compound & symmetry & system & functional & result & observed \\
\hline
Pd$_6$SiSb$_2$ & P31m & - & DFT-r2SCAN & a-axis length 6.939 Å; c 3.550 Å & - \\
C49-TiSi$_2$ & - & - & DFT-r2SCAN & a-axis length 3.529 Å; unit-cell parameter b 13.53 Å; c 3.565 Å & TiSi2 (Cmcm): a = 3.55, b = 13.49, c = 3.55 Å (film, X-ray diffraction, on the paper's own axes) \\
NaLa2TlSe4 & P2/m & - & DFT-PBEsol & a-axis length 7.538 Å; unit-cell parameter b 4.349 Å; c 7.661 Å; D$_{calc}$ 5.750 g/cm³; mean nearest-neighbour (NN) spacing 3.036 Å; cell angle beta (conventional cell) 109.3 degrees & - \\
MoS$_3$ & Imma & - & DFT-r2SCAN & a-axis length 6.830 Å; unit-cell parameter b 8.056 Å; c 5.608 Å; D$_{calc}$ 4.136 g/cm³; mean nearest-neighbour (NN) spacing 2.237 Å; distance from molybdenum to the closest atom in its first coordination shell 2.324 Å & - \\
Cs$_2$Na$_2$OAt$_2$ & I4/mmm & - & DFT-r2SCAN & a-axis length 5.284 Å; c 18.69 Å; D$_{calc}$ 4.759 g/cm³; mean nearest-neighbour (NN) spacing 2.922 Å; average bond length from Na to its 2 closest atoms 2.642 Å & - \\
SrCaIrAuIn$_4$ & P1 & +1% biaxial strain in the (001) plane & DFT-r2SCAN & a-axis length 5.923 Å; unit-cell parameter b 8.718 Å; c 9.017 Å; D$_{calc}$ 8.380 g/cm³; mean nearest-neighbour (NN) spacing 2.850 Å; distance from strontium to the closest atom in its first coordination shell 3.084 Å & - \\
NbPtAg$_3$Pd & Pm & Pm order & DFT-r2SCAN & a-axis length 3.993 Å; unit-cell parameter b 3.806 Å; c 6.795 Å; D$_{calc}$ 12.07 g/cm³; mean nearest-neighbour (NN) spacing 2.748 Å & - \\
MgInSnSb & P4mm & -1.5% uniaxial strain along [001] & DFT-r2SCAN & a-axis length 3.379 Å; c 8.975 Å; D$_{calc}$ 6.152 g/cm³; mean nearest-neighbour (NN) spacing 3.183 Å; distance from magnesium to the closest atom in its first coordination shell 3.098 Å; maximum first-shell Mg–neighbour separation r$_{max}$ 3.379 Å & - \\
CsTiO$_6$I & P312 & - & DFT-HSE06 & a-axis length 5.174 Å; c 6.800 Å; D$_{calc}$ 4.252 g/cm³; mean nearest-neighbour (NN) spacing 2.020 Å; minimum interatomic distance 1.875 Å & - \\
InGa5P2As4 & Pm & +2.4% biaxial strain in the (001) plane & DFT-HSE06 & a-axis length 7.128 Å; unit-cell parameter b 4.108 Å; c 9.745 Å; D$_{calc}$ 4.801 g/cm³; mean nearest-neighbour (NN) spacing 2.448 Å; distance from phosphorus to the closest atom in its first coordination shell 2.382 Å & - \\
TiSiC$_2$ & P3m1 & at 6 GPa & DFT-HSE06 & a-axis length 3.209 Å; c 5.015 Å; D$_{calc}$ 3.712 g/cm³; mean nearest-neighbour (NN) spacing 1.894 Å; distance from carbon to the closest atom in its first coordination shell 1.859 Å; maximum first-shell C–neighbour separation r$_{max}$ 2.080 Å & - \\
D022 VPt3 & I4/mmm & - & DFT-r2SCAN & a-axis length 3.860 Å; c 7.914 Å & a = 3.839, c = 7.796 Å (diffraction) \\
Sc2SbBi & P63/mmc & +1.5% biaxial strain in the (0001) plane & DFT-r2SCAN & a-axis length 4.273 Å; c 13.65 Å; D$_{calc}$ 6.476 g/cm³; mean nearest-neighbour (NN) spacing 2.978 Å; distance from antimony to the closest atom in its first coordination shell 2.956 Å; maximum first-shell Sb–neighbour separation r$_{max}$ 2.956 Å & - \\
C5H4N2O2 & P21/m & - & r2SCAN+D3(BJ) & a-axis length 5.935 Å; c 7.423 Å; D$_{calc}$ 1.667 g/cm³; mean nearest-neighbour (NN) spacing 1.155 Å; cell angle beta (conventional cell) 111.4 degrees; distance from carbon to the closest atom in its first coordination shell 1.079 Å & a = 6.008, b = 6.352, c = 7.483 Å (single crystal, 293 K, single-crystal X-ray diffraction, on the paper's own axes) \\
Au$_2$Cu$_3$Zn$_3$ & Pmmm & point defect Cd$_{Cu}$ (next to 4 Au, 4 Cu and 4 Zn), 1 in 12 & DFT-r2SCAN & a-axis length 3.823 Å; unit-cell parameter b 3.890 Å; c 7.591 Å; average of the 12 shortest interatomic distances from the doping site 2.789 Å; relative change in volume per atom 2.096 % & - \\
orthorhombic BaH$_2$ & - & - & DFT (LDA) & a-axis length 6.525 Å; unit-cell parameter b 4.077 Å; c 7.635 Å & a = 6.782, b = 4.16, c = 7.843 Å (orthorhombic cotunnite-type, 298 K, Pnma setting, neutron powder diffraction, on the paper's own axes) \\